Calculated properties

At the r²SCAN+rVV10 level, Gd<sub>2</sub>BaTe<sub>4</sub> (Pnma, no. 62) (300 K) shows a median group velocity of heat-carrying phonons along the direction of lowest thermal conductivity of 0.98 km s⁻¹ and a median relaxation time of heat-carrying phonons along the lowest-κ direction of 16 ps.
According to HSE06 + SOC, positive charge carriers (holes) in Sc<sub>4</sub>YLa<sub>3</sub>O<sub>12</sub> (Pm, no. 6) has a thermoelectric power at 600 K and a carrier density of 1e+18 cm⁻³ of 789 uV/K, a thermoelectric power at 600 K and a carrier density of 1e+19 cm⁻³ of 591 uV/K, a thermoelectric power at 600 K and a carrier density of 1e+20 cm⁻³ of 394 uV/K and a thermoelectric power at 600 K and a carrier density of 1e+21 cm⁻³ of 204 uV/K.
At the HSE06 hybrid DFT level, C<sub>4</sub>H<sub>14</sub>N<sub>3</sub>O<sub>12</sub>S<sub>2</sub>Tb (P-1, no. 2) (remark: 4f levels left out) shows a theoretical minimum direct band gap of 4.67 eV.
According to r2SCAN meta-GGA, BaMg2 (P63/mmc) has an intraband plasma frequency of 2.99 eV, a root-mean-square Fermi velocity of 3.92 ×10⁵ m/s, an interconnect figure of merit ρλ of 23.4 ×10⁻¹⁶ Ω m², an ω<sub>p</sub>,max of 3.39 eV and a ρλ product along the best axis of 18.3 ×10⁻¹⁶ Ω m².
At the r²SCAN+rVV10 level, AgTlKCl<sub>6</sub> (C2, no. 5) shows a net spin moment of 0.00 μ_B/atom.
At the r²SCAN+rVV10 level, Bi<sub>2</sub>Se<sub>3</sub> (P2<sub>1</sub>/m, no. 11) (remark: without LO-TO splitting) shows a highest-frequency Γ mode without LO–TO splitting of 178 1/cm. In the lab, Bi2Se3 (rhombohedral, R-3m) shows a highest zone-centre phonon of 174 cm⁻¹ (Raman spectroscopy).
At the sX-LDA level, InBiF<sub>6</sub> (R-3, no. 148) (remark: doubtful: it relaxed to a cell whose proportions differ from the given one's by over 8%) shows a theoretical energy band gap of 5.50 eV.
According to r2SCAN meta-GGA, FeNi<sub>3</sub>Se<sub>4</sub> (P-43m, no. 215) has an E<sub>form</sub> of -0.33 eV/atom.
At the r2SCAN meta-GGA level, ZnCe<sub>2</sub>Sb<sub>4</sub> (P-4m2, no. 115) shows a density of 7.06 g/cm3, an energy relative to competing phases of -29 meV atom⁻¹, a cohesive energy (E<sub>coh</sub>) of 3.68 eV/atom and a N(E<sub>F</sub>) of 0.539 per eV per atom.
According to HSE06 + SOC, chalcopyrite CuInS2 (I-42d) has an intrinsic thermopower at 900 K with a scattering rate proportional to the density of states of -636 uV/K.
According to r²SCAN+D4, W<sub>26</sub>S<sub>53</sub> (P1, no. 1) has a theoretical minimum direct band gap of 1.56 eV.
According to M06-SX, BaAgSeF (P4/nmm) (+3% uniaxial strain along [100]) has a theoretical E<sub>g</sub>^dir of 2.304 eV.
At the HSE06 hybrid DFT level, Nb<sub>5</sub>Ta<sub>3</sub>As<sub>3</sub>P<sub>5</sub> (Cm, no. 8) shows an average DOS within approximately ±0.4 eV of the Fermi level of 0.140 states/eV per atom.
According to rVV10, Sn<sub>3</sub>STe<sub>3</sub>Se<sub>2</sub> (P1, no. 1) has an average DOS within approximately ±0.4 eV of the Fermi level of 0.527 states/eV per atom, a frequency of the highest optical mode at Γ in the computed cell of 216.4 1/cm and a formation energy referenced to the R3 phases of Sn<sub>3</sub>SSe<sub>5</sub> and Sn<sub>3</sub>STe<sub>5</sub> of 18.10 meV atom⁻¹.
At the r2SCAN meta-GGA level, ZrHf<sub>2</sub>N<sub>4</sub> (Cmcm, no. 63) shows a static relative permittivity of 59.2.
According to DFT (PBEsol), HfNa<sub>2</sub>BaSe<sub>3</sub>S (Cm, no. 8) has a lowest zone-center optical phonon frequency (negative if imaginary) of 48.10 1/cm, a mean electronic dielectric constant ε<sub>∞</sub> of 5.611 and a mean long-wavelength refractive index of 2.369.